Simulation summary

NaClO4·H2O [#15]
functional: r2SCAN
volume: 12.1 Å³/atom
experiment: volume = 12.36 Å³/atom (diffraction)